When the sodium erbium chloride Na₃ErCl₆ (space group #70) is calculated with r2SCAN+rVV10, harmonic, the ratio of the lowest phonon gap's upper edge to its lower (1 if there is no gap) by r2SCAN is 1, the zero-point energy by r2SCAN is 28.5 meV per atom and the vibrational entropy at 298 K by r2SCAN is 363 J/(mol K). We ran r2SCAN, harmonic on LiYZnN2 (space group P3m1) (element: Zn) and found that its ratio of the lowest phonon gap's upper edge to its lower (1 if there is no gap) by r2SCAN is 1.08, its zero-point energy by r2SCAN is 63.8 meV per atom, its vibrational entropy at 298 K by r2SCAN is 95.5 J/(mol K), its mean frequency of Zn's vibrations by r2SCAN is 169 cm⁻¹, its mean force constant of Zn by r2SCAN is 137 N/m and its root-mean-square displacement of Zn along one axis at 0 K by r2SCAN is 0.0421 Å. When Cl2 I2 La3 O12 Y1 (space group #18) (element: I) is calculated with r2SCAN, harmonic, the ratio of the lowest phonon gap's upper edge to its lower (1 if there is no gap) by r2SCAN is 1.1, the zero-point energy by r2SCAN is 61.7 meV per atom, the vibrational entropy at 298 K by r2SCAN is 450 J/(mol K), the mean frequency of I's vibrations by r2SCAN is 280 cm⁻¹, the mean force constant of I by r2SCAN is 886 N/m and the root-mean-square displacement of I along one axis at 0 K by r2SCAN is 0.0289 Å. When H2 Ni1 O2 (space group #8) is calculated with harmonic phonons (r2SCAN, with PBEsol+U's Born charges), the ratio of the lowest phonon gap's upper edge to its lower (1 if there is no gap) by r2SCAN is 1.22, the zero-point energy by r2SCAN is 167.3 meV per atom, the vibrational entropy at 298 K by r2SCAN is 64.0 J/(mol K) and the harmonic heat capacity at 298 K by r2SCAN is 71.0 J/(mol K). Experiment gives H2 Ni1 O2 (P-3m1) a heat capacity of 82 J/(mol K) (298.15 K, low-temperature calorimetry). Experiment gives H2 Ni1 O2 (P-3m1) a standard entropy of 79 J/(mol K) (298 K).